Simulation summary

r²SCAN+rVV10 run on amorphous Ge48S36Si16 (remark: a learned potential made the glass) finished: vibrational contribution to the entropy at 300 K = 3.62 k_B per atom, zero point energy EZP = 42.0 meV/atom
DFT (r2SCAN) run on ordered CaMg0.5Zn2.5 in Cmcm finished: E_above_hull = 88 meV/atom, E_coh per atom = 1.84 eV/atom, DOS at the Fermi level = 0.48 per eV per atom, bare linear specific-heat coefficient γb = 4.56 mJ/(mol K²), density = 4.31 g/cm³
DFT (r2SCAN) run on In3Ni in Cmcm finished: E_above_hull = 70 meV/atom, E_coh per atom = 3.05 eV/atom, DOS at the Fermi level = 0.31 per eV per atom, bare linear specific-heat coefficient γb = 2.96 mJ/(mol K²), density = 8.36 g/cm³
DFT (r2SCAN) run on B2 IrSc finished: E_above_hull = 0.0 meV/atom, E_coh per atom = 6.70 eV/atom, DOS at the Fermi level = 0.19 per eV per atom, bare linear specific-heat coefficient γb = 0.88 mJ/(mol K²), density = 11.88 g/cm³, ΔHf (incl. SOC) = -1.103 eV/atom; vs experiment: formation enthalpy -180 kJ/mol (by direct synthesis calorimetry)
DFT (r2SCAN) run on Bi3Ga3Y10 in P-62m finished: E_above_hull = 18 meV/atom, E_coh per atom = 4.28 eV/atom, DOS at the Fermi level = 0.47 per eV per atom, bare linear specific-heat coefficient γb = 17.6 mJ/(mol K²), density = 6.43 g/cm³, ΔHf (incl. SOC) = -0.732 eV/atom
r²SCAN+U, harmonic run on Cu2O11Ta4 in C2/c finished: first phononic bandgap edge ratio f_upper/f_lower from r2SCAN+U (1 when there is no gap) = 1, zero-point vibrational energy (ZPVE) calculated with r2SCAN+U = 66.5 meV/atom, r2SCAN+U vibrational entropy S_vib at 298 K = 371 J/(mol K)
DFT (r2SCAN) run on AgAu4Zn in C2/m finished: E_above_hull = 28 meV/atom, E_coh per atom = 3.10 eV/atom, DOS at the Fermi level = 0.26 per eV per atom, bare linear specific-heat coefficient γb = 3.72 mJ/(mol K²), density = 15.7 g/cm³, ΔHf (incl. SOC) = -0.100 eV/atom
r²SCAN, harmonic run on InS9 in R-3 finished: upper edge divided by lower edge of the lowest-frequency gap in the r2SCAN phonon spectrum (set to 1 without a gap) = 1.09, zero-point energy EZP from r2SCAN phonons = 40.0 meV/atom, r2SCAN vibrational entropy at 298 K = 319 J/(mol K)
DFT (r2SCAN) run on Cu3FeS4 in P-43m finished: vibrational entropy at 50 K = 25.6 J/(mol K), vibrational entropy at 100 K = 76.0 J/(mol K), vibrational entropy at 200 K = 169.6 J/(mol K), vibrational entropy at 298 K = 238.4 J/(mol K), vibrational entropy at 600 K = 371.2 J/(mol K), vibrational entropy at 1000 K = 471.2 J/(mol K)
r²SCAN+rVV10 run on I8PaRb2 in C2/m finished: E_above_hull = 84 meV/atom, E_coh per atom = 2.95 eV/atom, DOS at the Fermi level = 0.31 per eV per atom, bare linear specific-heat coefficient γb = 8.0 mJ/(mol K²), density = 4.13 g/cm³, ΔHf (incl. SOC) = -1.124 eV/atom
DFT (r2SCAN) run on Hf2InN in R3m finished: E_above_hull = 15 meV/atom, E_coh per atom = 6.10 eV/atom, DOS at the Fermi level = 0.34 per eV per atom, bare linear specific-heat coefficient γb = 3.20 mJ/(mol K²), density = 12.03 g/cm³, ΔHf (incl. SOC) = -1.124 eV/atom
DFT (r2SCAN) run on Al11LaNi in C2/m finished: E_above_hull = 48 meV/atom, E_coh per atom = 3.93 eV/atom, DOS at the Fermi level = 0.43 per eV per atom, bare linear specific-heat coefficient γb = 13.3 mJ/(mol K²), density = 3.73 g/cm³
PBEsol+DMFT run on A15 GaNb3 finished: Sommerfeld coefficient γ = 18.684 mJ/(mol K²); vs experiment: Sommerfeld coefficient 46 mJ/(mol K²) (A15)
DFT (r2SCAN) run on Al2InN3 in Cmc21 finished: vibrational entropy at 50 K = 3.6 J/(mol K), vibrational entropy at 100 K = 16.8 J/(mol K), vibrational entropy at 200 K = 49.8 J/(mol K), vibrational entropy at 298 K = 83.4 J/(mol K), vibrational entropy at 600 K = 166.2 J/(mol K), vibrational entropy at 1000 K = 237.0 J/(mol K)
DFT (r2SCAN) run on NiRhRuV in Pmmm finished: E_above_hull = 22 meV/atom, E_coh per atom = 5.52 eV/atom, DOS at the Fermi level = 0.65 per eV per atom, bare linear specific-heat coefficient γb = 6.12 mJ/(mol K²), density = 10.34 g/cm³
DFT (r2SCAN) run on Ag2Zr3 in I4/mmm finished: E_above_hull = 44 meV/atom, E_coh per atom = 4.63 eV/atom, DOS at the Fermi level = 0.88 per eV per atom, bare linear specific-heat coefficient γb = 10.40 mJ/(mol K²), density = 7.89 g/cm³